Task: estimate the r2SCAN meta-GGA result for tetragonal Cr₂FeV₃ (P4/mmm, no. 123).
Answer: normalized volume derivative of the magnetic moment, (V/M)(dM/dV) 3.12 and bulk modulus B 134 GPa

Task: estimate the r2SCAN meta-GGA result for monoclinic RuTaTi₄ (C2/m, no. 12).
Answer: normalized volume derivative of the magnetic moment, (V/M)(dM/dV) 14.1 and bulk modulus B 154 GPa

Task: estimate the r2SCAN meta-GGA result for hexagonal AlNi₁₂V₃ (P-6m2, no. 187).
Answer: normalized volume derivative of the magnetic moment, (V/M)(dM/dV) 3.68 and bulk modulus B 227 GPa

Q: What does r2SCAN meta-GGA give for tetragonal Cu₂FeNi₅ (I4/mmm, no. 139)?
A: The normalized volume derivative of the magnetic moment, (V/M)(dM/dV) is 0.53 and the bulk modulus B is 200 GPa.

Task: estimate the r2SCAN meta-GGA result for orthorhombic FeRu₅ (Amm2, no. 38).
Answer: normalized volume derivative of the magnetic moment, (V/M)(dM/dV) 1.59 and bulk modulus B 292 GPa

Q: What does r2SCAN meta-GGA give for tetragonal NiRhSb₂Sr (P4/nmm, no. 129)?
A: The normalized volume derivative of the magnetic moment, (V/M)(dM/dV) is 2.63 and the bulk modulus B is 90.9 GPa.

Q: What does r2SCAN meta-GGA give for NiTi2S4 (C2/m)?
A: The normalized volume derivative of the magnetic moment, (V/M)(dM/dV) is 5.16 and the bulk modulus B is 79.1 GPa.

Q: What does r2SCAN meta-GGA give for Cu3InCr8S16 (R3m)?
A: The normalized volume derivative of the magnetic moment, (V/M)(dM/dV) is 0.54 and the bulk modulus B is 94.7 GPa.

Task: estimate the r2SCAN meta-GGA result for V6GaAl (Pm-3).
Answer: normalized volume derivative of the magnetic moment, (V/M)(dM/dV) 3.12 and bulk modulus B 131 GPa

Task: estimate the r2SCAN meta-GGA result for Fe2Pd9Ag (P4/mmm).
Answer: normalized volume derivative of the magnetic moment, (V/M)(dM/dV) 0.11 and bulk modulus B 174 GPa

Q: What does r2SCAN meta-GGA give for monoclinic chromium diantimonide (C2/c, no. 15)?
A: The normalized volume derivative of the magnetic moment, (V/M)(dM/dV) is 0.46 and the bulk modulus B is 42.3 GPa.
When CrSb2 (I4/mcm) is measured, the bulk modulus is 77 GPa (synchrotron powder XRD in a diamond anvil cell).

Task: estimate the r2SCAN meta-GGA result for trigonal As₂C₂MnTi₃ (P3m1, no. 156).
Answer: normalized volume derivative of the magnetic moment, (V/M)(dM/dV) 1.86 and bulk modulus B 168 GPa

Task: estimate the r2SCAN meta-GGA result for Y2FeIr4Si3 (P-4m2).
Answer: normalized volume derivative of the magnetic moment, (V/M)(dM/dV) 0.88 and bulk modulus B 189 GPa

Q: What does r2SCAN meta-GGA give for orthorhombic Fe₄Ge₄Hf₂Sc (Immm, no. 71)?
A: The normalized volume derivative of the magnetic moment, (V/M)(dM/dV) is 1.18 and the bulk modulus B is 136 GPa.

Q: What does r2SCAN meta-GGA give for triclinic Ba₂Cu₂F₁₂Rh (P-1, no. 2)?
A: The normalized volume derivative of the magnetic moment, (V/M)(dM/dV) is 0.02 and the bulk modulus B is 62.7 GPa.

Q: What does r2SCAN meta-GGA give for Hf2TiZn6 (P6/mmm)?
A: The normalized volume derivative of the magnetic moment, (V/M)(dM/dV) is 3.53 and the bulk modulus B is 117 GPa.

Q: What does r2SCAN meta-GGA give for orthorhombic Ga₃Y₄Zn (Imm2, no. 44)?
A: The normalized volume derivative of the magnetic moment, (V/M)(dM/dV) is -1.49 and the bulk modulus B is 69.0 GPa.

Task: estimate the r2SCAN meta-GGA result for La4Fe (Fdd2).
Answer: normalized volume derivative of the magnetic moment, (V/M)(dM/dV) 5.19 and bulk modulus B 25.6 GPa

Q: What does r2SCAN+U give for triclinic Ca₂MnO₆Ta (P-1, no. 2)?
A: The normalized volume derivative of the magnetic moment, (V/M)(dM/dV) is 0.24 and the bulk modulus B is 162 GPa.

Task: estimate the r2SCAN+rVV10 result for hexagonal Bi₂La₆Pt (P-62m, no. 189).
Answer: normalized volume derivative of the magnetic moment, (V/M)(dM/dV) 2.60 and bulk modulus B 48.1 GPa

Task: estimate the r2SCAN meta-GGA result for cubic AlMnNiPt (F-43m, no. 216).
Answer: normalized volume derivative of the magnetic moment, (V/M)(dM/dV) 0.52 and bulk modulus B 176 GPa

Q: What does r2SCAN meta-GGA give for monoclinic CGa₂Mn₂Y₂ (C2/m, no. 12)?
A: The normalized volume derivative of the magnetic moment, (V/M)(dM/dV) is 0.90 and the bulk modulus B is 84.4 GPa.

Q: What does r2SCAN meta-GGA give for Sr4Ca (R-3m)?
A: The normalized volume derivative of the magnetic moment, (V/M)(dM/dV) is 0.04 and the bulk modulus B is 13.1 GPa.

Q: What does r2SCAN meta-GGA give for Ba8Sn2Bi (C2/m)?
A: The normalized volume derivative of the magnetic moment, (V/M)(dM/dV) is 0.43 and the bulk modulus B is 15.9 GPa.